Simulation summary

Experiment gives BiTeBr (P3m1) an electron mass of 0.16 m_e (in the basal plane, Shubnikov-de Haas oscillations).
Q: What does r2SCAN+rVV10 give for bismuth tellurobromide [P63mc, no. 186]?
A: The electron band mass is 0.24 m_0.

Q: What does r2SCAN give for the 193Ir Mössbauer spectrum of MoNiIr2 [Pmmn]?
A: The δIS (Ir, rel. to Ir metal) is 0.91 mm/s.

Q: What does r2SCAN+rVV10 give for tetragonal silver cadmium iodide [I-42m, no. 121]?
A: The square root of the per-axis mean-square displacement (MSD) of Ag at 0 K is 0.061 Å, the square root of the per-axis mean-square displacement (MSD) of Cd at 0 K is 0.053 Å and the square root of the per-axis mean-square displacement (MSD) of I at 0 K is 0.051 Å.

Q: What does r2SCAN with spin–orbit coupling give for electron transport in BiRuTe [P21/c, no. 14] (remark: The undoped crystal's own electrons and holes change the coefficient by 10 μV/K or more up to 10¹⁹ per cm³ at 600 K and up to 10²⁰ at 900 K, and the second set's often at heavier doping and lower temperature too. Those values hang on the gap, and on giving electrons and holes the same relaxation time. r2SCAN usually makes a gap too narrow. HSE06 gives these bands a gap of 0.76 eV)?
A: The thermopower S with 1e+18 carriers/cm³ at 900 K is -72 uV/K, the thermopower S with 1e+19 carriers/cm³ at 900 K is -149 uV/K, the thermopower S with 1e+20 carriers/cm³ at 900 K is -287 uV/K and the thermopower S with 1e+21 carriers/cm³ at 900 K is -150 uV/K.

Q: What does r2SCAN give for SrY4S6 [Cmcm, no. 63]?
A: The rigidity modulus is 39.3 GPa, the elastic modulus is 100 GPa, the Poisson ratio (ν) is 0.27, the volumetric mass density is 4.10 g/cc, the inverse volume compressibility is 72.9 GPa and the elastic anisotropy (universal index) is 0.41.

Q: What does r2SCAN+U give for NiS3O9 [Cc]?
A: The S–O nearest-neighbor distance is 1.43 Å and the Ni–O nearest-neighbor distance is 2.00 Å.

Q: What does r2SCAN give for Cu2Ga2SeS3 [C2, no. 5]?
A: The number of 3d electrons per copper atom in filled states is 9.8, the mean energy of the filled copper 3d states measured from the valence band edge is -1.84 eV, the number of 4s electrons per gallium atom in filled states is 1.0, the mean energy of the filled gallium 4s states measured from the valence band edge is -8.45 eV, the number of 4p electrons per gallium atom in filled states is 1.7 and the number of 4p electrons per selenium atom in filled states is 4.6.

Q: What does r2SCAN give for A-type praseodymium(III) oxide [P-3m1, no. 164] (T = 600 K)?
A: The median mean free path of heat carriers is 5.9 nm, the median phonon group velocity (heat-carrying modes) is 3.1 km/s and the median lifetime of heat-carrying phonons is 2.0 ps.

Q: What does r2SCAN give for Hf3GaC [Cmcm, no. 63]?
A: The absorption cross section per unit volume of a small sphere in water from 400 to 700 nm is 16 μm²/μm³ and the absorption cross section per unit volume of a small sphere in water from 700 to 1350 nm is 7.3 μm²/μm³.

In experiments on Nb2O5 (C2/m), the highest zone-centre phonon is 995 cm⁻¹ (N, 298 K).
Task: estimate the PBEsol result for R-niobium pentoxide (remark: without LO-TO splitting).
Answer: highest optical phonon frequency at Γ 813 cm⁻¹

Q: What does r2SCAN give for Zr5Al3C [P63/mcm, no. 193]?
A: The rigidity modulus is 69 GPa and the elastic modulus is 171 GPa.

As measured, HfCo (Pm-3m) has a formation enthalpy of -95 kJ/mol (experimental value quoted from Guo and Kleppa).
Q: What does revPBE give for CsCl-type HfCo?
A: The E_form is -0.4 eV/atom.